{"formula": "rhombohedral RbAgSn2Br6", "sg": "R3", "xc": "r²SCAN with spin–orbit coupling", "energy separation of the spin-split valence bands [meV]": 0.00, "spin-splitting parameter α of the valence band [eV Å]": 0.17, "conduction-electron spin splitting [meV]": 270}
{"formula": "tetragonal Sc4ZnAuAg6", "sg": "I4mm", "xc": "PET-OMat-S (machine-learned potential)", "remark": "without LO-TO splitting", "highest-frequency Γ mode without LO–TO splitting [cm⁻¹]": 222}
{"formula": "Ba2InSnAs", "sg": "P21/m", "xc": "GAM", "calculated band gap E_g [eV]": 0.00}
{"formula": "tetragonal V4FeRh", "sg": "P4/mmm", "xc": "DFT-r2SCAN", "unscreened Drude plasma frequency ħω_p [eV]": 3.47, "smallest principal Drude plasma energy ħω_p [eV]": 2.90, "lowest-energy plasmon [eV]": 12.17, "solar absorptance α_s (opaque) [%]": 36, "visible light transmittance of a 10 nm film [%]": 14, "hyperbolic bandwidth [eV]": 0.00}
{"formula": "tetragonal Bi2O2Se", "sg": "I4/mmm", "case": "iron-on-bismuth substitution, on 1 of 10 sublattice sites", "xc": "PBEsol+DMFT", "largest screened d-shell local moment in the paramagnetic phase [μ_B]": 4.750, "largest instantaneous d-shell magnetic moment [μ_B]": 4.774}
{"formula": "hexagonal Sc10Ga3Sb3", "sg": "P-62m", "xc": "DFT-r2SCAN", "d ln M/d ln V": 11.0, "bulk modulus (K) [GPa]": 78.4}
{"formula": "monoclinic La3Pt4Si2", "sg": "C2/m", "xc": "DFT-r2SCAN", "La-5d N(E_F) per eV per La atom": 0.52, "La-4f N(E_F) per eV per La atom": 0.079, "Pt-5d N(E_F) per eV per Pt atom": 0.23, "Si-3p N(E_F) per eV per Si atom": 0.65}
{"formula": "tetragonal Tl2TiBr2F4", "sg": "I4/mmm", "xc": "r²SCAN shifted to the HSE06 gap", "photon energy hν at the 1 per micron onset of direct absorption [eV]": 3.50, "calculated energy difference ΔE (absorption onset minus band gap) [eV]": 0.23, "photon energy hν at the 10 per micron onset of direct absorption [eV]": 3.87, "optical absorption coefficient for vertical transitions at a wavelength of 589 nm [per μm]": 0.00, "maximum theoretical PV efficiency for a 0.5-micrometer-thick absorber (direct absorption only) [%]": 1.3}
{"formula": "monoclinic Y(CN2)F", "sg": "P2_1/m", "case": "missing nitrogen atom, atomic position 2e: 0.56, 0.25, 0.78", "xc": "DD-RSH-CAM", "remark": "further charges may be stable", "donor level (1+/0) above E_v [eV]": 4.76, "donor level (1+/0) below E_c [eV]": 0.98, "acceptor level (0/1-) above E_v [eV]": 5.08, "acceptor level (0/1-) below E_c [eV]": 0.66}
{"formula": "hexagonal SrPd7", "sg": "P6_3/mmc", "xc": "DFT-r2SCAN", "mean atomic volume [A^3/atom]": 16.5}
{"formula": "orthorhombic MgGePN", "sg": "I2_12_12_1", "xc": "PET-OMAD-S (machine-learned potential)", "compression modulus [GPa]": 89}
{"formula": "hexagonal Sr2NiCuSb2", "sg": "P-6m2", "xc": "SevenNet-l3i5 (machine-learned potential)", "mean atomic volume [A^3/atom]": 25.8}
{"formula": "tetragonal Nb3Rh2Pt", "sg": "P4/mmm", "xc": "DFT-r2SCAN", "principal component of the electric field gradient at the rhodium site [×10²¹ V/m²]": 3.47, "EFG asymmetry (Rh)": 0.00}
{"formula": "zinc-blende CdS", "case": "under uniaxial strain of +2% in the [001] direction", "xc": "DFT-r2SCAN", "wavenumber of the lowest-lying optical phonon at the Brillouin zone centre (negative if imaginary) [cm⁻¹]": 224.7, "direction-averaged lattice contribution to the thermal conductivity at room temperature [W/mK]": 15.38, "κ_L perpendicular to c at room temperature [W/mK]": 15.21, "κ_L along the c axis at room temperature [W/mK]": 15.72, "isotropic average of the lattice thermal conductivity tensor at room temperature in the absence of isotopic disorder [W/mK]": 16.21, "measured": "unstrained CdS (P63mc): thermal conductivity 20 W/(m K) (283 K, handbook value); unstrained CdS (greenockite, P63mc): thermal conductivity 14 W/(m K) (in the basal plane); unstrained CdS (phase not stated): thermal conductivity 0.2 W/(cm K), or 20 W/(m K) (along c, 300 K, lattice part)"}
{"formula": "hexagonal La3RhIrPtSn3", "sg": "P-6", "xc": "DFT-r2SCAN", "compression modulus [GPa]": 104}
{"formula": "tetragonal Ni3Pt4Zn", "sg": "I4/mmm", "xc": "DFT-r2SCAN", "Ni-3d N(E_F) per eV per Ni atom": 1.09, "Pt-5d N(E_F) per eV per Pt atom": 0.45, "Zn-3d N(E_F) per eV per Zn atom": 0.015}